Calculated properties

crystal & case & method & result & observed \\
\hline
cubic BaNbO3 & spin-orbit: if heavy & isotropic Eliashberg theory in r²SCAN & superconducting temperature by isotropic Eliashberg theory in r2SCAN, with any correction for spin-orbit coupling 0.0 K & - \\
c-boron nitride & - & LDA & volume 5.7 Å³ per atom & volume 5.91 Å³/atom (diffraction) \\